{"formula": "LiYMo2O8", "sg": "P-1", "measured": "volume 13.00 Å³/atom (diffraction)", "xc": "DFT-r2SCAN", "volume [Å^3/atom]": 13.0}